Calculated properties

At the r2SCAN+rVV10 with HSE06 band edges level, a Se vacancy (V_Se) in As2Se3 (arsenic triselenide) [Pnma] (direct coordinates 0.21 0.25 0.31, Wyckoff symbol 4c) (remark: further charges may be stable; The perfect crystal gains by a distortion that a defect or a carrier set off in another calculation, so it is probably unstable at 0 K, and these numbers are for the undistorted form; From another starting structure this defect rearranged the whole cell, so a lower form exists, its energies are upper limits, and its levels may be wrong) shows a transition level above valence band (+2/0) of 0.83 eV and a transition level below conduction band (+2/0) of 0.44 eV. According to DFT-r2SCAN, BaGa12Pt6 [R-3m] has an energy of formation of -0.64 eV/atom. At the DFT-r2SCAN level, ordered Ba0.75Ca0.25Au [P4/mmm] shows a permittivity at 633 nm (ε1) of -2.6 and a permittivity at 633 nm (ε2) of 5.2. At the DFT-r2SCAN level, MnFeNi4GaSi [P4mm] (2 + 2 superlattice) (remark: doubtful: it relaxed to a cell whose proportions differ from the given one's by over 8%) shows an energy of formation of -0.35 eV/atom. At the r2SCAN+rVV10 level, cubic MgAl2O4 (110) with a bcc Ta (110) overlayer shows a shortest distance across of 2.18 Å and an interface dipole of 1.41 eV. At the rev-vdW-DF2 level, Bi2ITe [R-3m] shows a volume of 37.9 Å³/atom. According to HSE06 + SOC, positive charge carriers (holes) in CuGaS2 (copper gallium sulfide) [Pmn21] has a highest power factor over relaxation time (300 K) of 7.9 ×10¹⁰ W/(m K² s), a highest power factor over relaxation time (600 K) of 16 ×10¹⁰ W/(m K² s) and a highest power factor over relaxation time (900 K) of 23 ×10¹⁰ W/(m K² s). According to DFT-r2SCAN, Cu2Ga2ScY [P-3m1] has a permittivity at 633 nm (ε1) of -6.7 and a permittivity at 633 nm (ε2) of 13. At the r2SCAN+U level, Sr4VMoO8 [C2/m] shows an energy above hull of 0.0 meV/atom and a density of 5.38 g/cm³. According to rMS-RPBEl, As2HfLa [R-3m] has a density of states within about 0.2 eV of the Fermi level of 0.391 states/eV per atom and a mean Fermi velocity of 6.212 10⁵ m/s. According to AM05, Y4IrO3 [Cmmm] has a density of states within about 0.2 eV of the Fermi level of 0.592 states/eV per atom. According to HSE06 + SOC, electrons as charge carriers in anti-K2NiF4-type Bi2Ca4O has a Seebeck coefficient at 900 K (doping 1e+18 per cm³) of -490 μV/K, a Seebeck coefficient at 900 K (doping 1e+19 per cm³) of -318 μV/K and a Seebeck coefficient at 900 K (doping 1e+20 per cm³) of -164 μV/K. At the optB88-vdW level, Cu substituting for Pb (site 1 of 2) in Pb2ZrNbO6 [R3m] (1 in 8) shows a density of states within about 0.4 eV of the Fermi level of 0.317 states/eV per atom. According to r2SCAN+rVV10, F-43m BN(110) on P42/mnm RuO2(100) (remark: this method missed its lab check) has a static permittivity of the film along the normal of 7.16. According to DFT-r2SCAN, In2O5Si [Pnnm] (at T = 300 K) has a frequency below which heat is carried in 100 nm grains (50%) of 68 cm-1 and a frequency below which heat is carried in 100 nm grains (90%) of 174 cm-1. According to an independent-particle absorption spectrum (r2SCAN, shifted to G0W0's gap), F5GaMg [C2221] (gap: G0W0, wavelength: 157, thickness: 500) has a theoretical height of the onset of absorption above the band gap of 0.12 eV, a refractive index at 157 nm of 1.45 and a birefringence at 157 nm of 0.008. According to DFT-r2SCAN, CoGeTi [P-62m] has a unscreened plasma energy of free electrons of 1.84 eV, a least unscreened plasma energy over polarisations of 0.69 eV, a lowest plasmon of 18.84 eV, a sunlight absorbed by an opaque piece of 46 %, a daylight through a 10 nm film of 14 % and a width of hyperbolic range of 0.06 eV. At the DFT-r2SCAN level, Sc5Ti3N8 [R-3m] shows a volume of 10.5 Å³/atom. At the DFT-r2SCAN level, LaP2Rh5 [Immm] shows a resistivity times mean free path along worst axis of 20.9 ×10⁻¹⁶ Ω m². According to DFT-r2SCAN, a random solid solution of Pd0.746Rh0.254 [Fm-3m] has a mean nearest neighbour distances (Pd–Pd) of 2.76 Å, a mean nearest neighbour distances (Pd–Rh) of 2.75 Å and a mean nearest neighbour distances (Rh–Rh) of 2.71 Å. According to r2SCAN+rVV10, Fd-3m LiGa(111) on I-42m Cu2ZnGeS4(001) has a shortest distance across of 2.33 Å and an interface dipole of -1.05 eV. At the r2SCAN+rVV10 level, CsPbCuS2 [P2/c] shows an energy of formation of -0.74 eV/atom. According to DFT-r2SCAN, KN6Sc2Ta3 [P-6m2] has an energy of formation of -1.50 eV/atom. According to DFT-r2SCAN, CuZr3 [P4/mmm] has an elastic constant (C11) of 172 GPa, an elastic constant (C12) of 54.9 GPa, an elastic constant (C13) of 90.7 GPa, an elastic constant (C33) of 139 GPa, an elastic constant (C44) of 57.8 GPa and an elastic constant (C66) of 34.5 GPa. At the BLYP level, a neutral vanadium vacancy (Vac_V) in CN2VW2 [P-6m2] (calculated in a cell of 24 atoms) shows a density of states within about 0.4 eV of the Fermi level of 0.351 states/eV per atom. According to r2SCAN+rVV10, Br6HgKSc [P-31c] has an energy above hull of 37 meV/atom, a cohesive energy of 3.10 eV/atom, a density of 4.26 g/cm³ and a formation energy with spin-orbit coupling of -1.458 eV/atom. According to mBJ, InGaZnO4 (IGZO) [R3m] (biaxially strained by +0.5% in the (10-10) plane) has a mean electron mass of 0.33 m_e. In the lab, unstrained InGaZnO4 (R-3m) shows an electron mass of 0.2 m_e (Seebeck coefficient against carrier density). At the r2SCAN+DMFT at 600 K, paramagnetic level, CoO4Zn3 [P3m1] (double counting: following, kelvin: 600) shows a paramagnet's gap by DMFT of 2.6 eV, a paramagnet's largest lasting local moment along one axis by DMFT of 2.85 μB and a largest instantaneous local moment along one axis by DMFT of 2.87 μB. At the DFT-r2SCAN level, C3Cu2S3 [P-1] shows a vibrational free energy (50 K) of 85 meV/atom, a vibrational free energy (100 K) of 83 meV/atom, a vibrational free energy (200 K) of 71 meV/atom, a vibrational free energy (298 K) of 52 meV/atom, a vibrational free energy (600 K) of -38 meV/atom and a vibrational free energy (1000 K) of -210 meV/atom. According to r2SCAN+D3(BJ), Bi2S4Sr [R-3m] (R-3m configuration, 20% heteroatomic pairs) has a density of states within about 0.4 eV of the Fermi level of 0.568 states/eV per atom and an energy relative to the R-3m order with 40% unlike pairs of 197.9 meV/atom. According to r2SCAN+rVV10, rhombohedral InSe (0001) with a cubic Ca (111) overlayer (remark: this method failed a lab check: work of separation) has a work of separation of 2.03 J/m². According to r2SCAN+rVV10, As3BiPd4 [Imm2] has a shear modulus of 29 GPa and a Young's modulus of 82 GPa.